Computed values

[r²SCAN] Sc8RhAg2 [C2/m]: magnetic moment per atom = 0.08 μB per atom
[HSE06] double perovskite Cs2NaLuBr6: density ρ = 4.265 g/cm³, mean nearest-neighbour distance = 3.020 Å, unit-cell parameter a = 11.37 Å, mean distance d_avg of the 2 nearest atoms from the Br site = 2.842 Å; vs experimental value: a = 11.233 Å (elpasolite (cubic K2NaAlF6 type), powder X-ray diffraction); Cs2NaLuBr6 (Fm-3m): density = 4.3 g/cm³ (Ce-doped)
[r²SCAN] Ba3CeAl2O8 [P-3m1]: average partial charge on barium by Bader partitioning = 1.58 e, average partial charge on cerium by Bader partitioning = 2.35 e, average partial charge on aluminum by Bader partitioning = 2.54 e, average partial charge on oxygen by Bader partitioning = -1.52 e
[an independent-particle absorption spectrum (r2SCAN+rVV10, shifted to HSE06's gap)] Ca3ZnO4 [P4/mmm]: independent-particle birefringence Δn in the long-wavelength limit = 0.002, spread of the absorption onset energy E_onset between polarisations = 0.02 eV, independent-particle refractive index in the long-wavelength limit = 1.91, ion-clamped dielectric constant within the independent-particle approximation (IPA) = 3.66, computed energy of the absorption threshold above the fundamental gap = 0.33 eV
[PBEsol] NiAs-type MgSe [P63/mmc]: static k value = 15.5
[r²SCAN] YMoN3 [P21/m]: average partial charge on yttrium by Bader partitioning = 2.13 e, average partial charge on molybdenum by Bader partitioning = 2.31 e, average partial charge on nitrogen by Bader partitioning = -1.48 e
[r²SCAN] Pd5CdAs [P4/mmm]: magnetic moment per atom = 0.00 μB per atom
[r2SCAN+rVV10] I41/amd YSi2(101) on P63/m Si3N4(10-10): shortest distance across the interface = 2.21 Å, interfacial dipole = -2.53 eV
[r2SCAN+rVV10] C36H20F4N10O8 [P-1]: average volume of carbon atoms by Bader partitioning = 9.7 Å^3, average volume of hydrogen atoms by Bader partitioning = 5.2 Å^3, average volume of oxygen atoms by Bader partitioning = 16.2 Å^3, average volume of nitrogen atoms by Bader partitioning = 13.3 Å^3, average volume of fluorine atoms by Bader partitioning = 15.5 Å^3
[PBEsol] InTlBr6 [R-3]: Hill shear modulus = 11.36 GPa, Hill Young's modulus EH = 29.09 GPa, single-crystal elastic constant C11 = 32.79 GPa, single-crystal elastic constant C12 = 11.80 GPa, single-crystal elastic constant C13 = 17.50 GPa
[r²SCAN] BaRuIrP2 [I-4m2]: Ba 5d partial density of states at the Fermi level per eV per Ba atom = 0.42, Ru 4d partial density of states at the Fermi level per eV per Ru atom = 0.34, Ir 5d partial density of states at the Fermi level per eV per Ir atom = 0.23, P 3p partial density of states at the Fermi level per eV per P atom = 0.19
[r²SCAN] Ag2ZnZr2F14 [C2/m]: electron DOS effective mass = 6.3 m0, effective density of states for electrons at T = 300 K = 4e+20 per cm³, energy of the next same-spin conduction band above the lowest conduction band = 0.06 eV, mh* = 4.5 m0, hole DOS mass mdh = 5.6 m0, 300 K effective density of valence-band states NV = 3.3e+20 per cm³
[HSE06+BSE] Sr2NCl [R-3m]: Eb (lowest direct exciton) = 0.535 eV, optical gap (lowest bright exciton) = 2.421 eV
[r2SCAN+rVV10] Cs4Sc3NpSe8 [R-3m]: enthalpy of formation = -1.83 eV atom⁻¹
[r²SCAN] Ca2PdGe [P21/m]: worst-axis ρ0λ = 165 ×10⁻¹⁶ Ω m²
[HSE06] IrGe4 [P3121], -1% uniaxial strain along [11-20]: average DOS within approximately ±0.4 eV of the Fermi level = 0.165 states/eV per atom, elastic strain energy = 0.792 meV per atom, uniaxial stress (tension positive) = -1.548 GPa
[r2SCAN+rVV10] Fm-3m PrH2(111) on P63/mmc Ti2AlC(0001): ideal work of separation (W_sep) = 2.51 J m-2, shortest distance across the interface = 2.03 Å, Φ(PrH2) − Φ(Ti2AlC) = -2.06 eV
[r2SCAN+rVV10 with HSE06 band edges] orthorhombic KO(111) with a monoclinic NbAs2(001) overlayer (remark: this method failed a lab check: a barrier's change between two metals on one substrate): Schottky barrier height for electrons = 2.58 eV, Schottky barrier height for holes = 1.66 eV
[r2SCAN+rVV10 with HSE06 band edges] R-3m Bi4Se3(0001) on R-3c CaCO3(0001) (remark: this method failed a lab check: a barrier's change between two metals on one substrate): Schottky barrier height for electrons = 4.01 eV, Schottky barrier height for holes = 3.13 eV
[MS2] PtCu3 [Pm-3m], +1.2% biaxial strain in the (001) plane (remark: doubtful): average Fermi velocity = 5.427 10⁵ m/s
[r2SCAN+rVV10 with HSE06 band edges] orthorhombic Sr2Sn(001)/double perovskite Ca3WO6(001) heterojunction: band offset VBM(Sr2Sn) − VBM(Ca3WO6) = 4.15 eV, band offset CBM(Sr2Sn) − CBM(Ca3WO6) = 0.06 eV
[r²SCAN] Be3N2 [P63/mmc], biaxially strained by -1.5% in the (0001) plane: average volume per atom = 6.6 Å³/atom; vs experimental value: unstrained Be3N2 (Ia-3): volume = 6.75 Å³/atom (diffraction)
[EAM (force field)] Pd2PtCu [P4/mmm] (remark: without LO-TO splitting): highest-frequency Γ mode without LO–TO splitting = 225 cm-1
[r²SCAN] Ti4CSb2P [P-3m1]: optical absorption per unit volume of a small spherical particle in water between 400 and 700 nm = 14 μm²/μm³, optical absorption per unit volume of a small spherical particle in water between 700 and 1350 nm = 4.7 μm²/μm³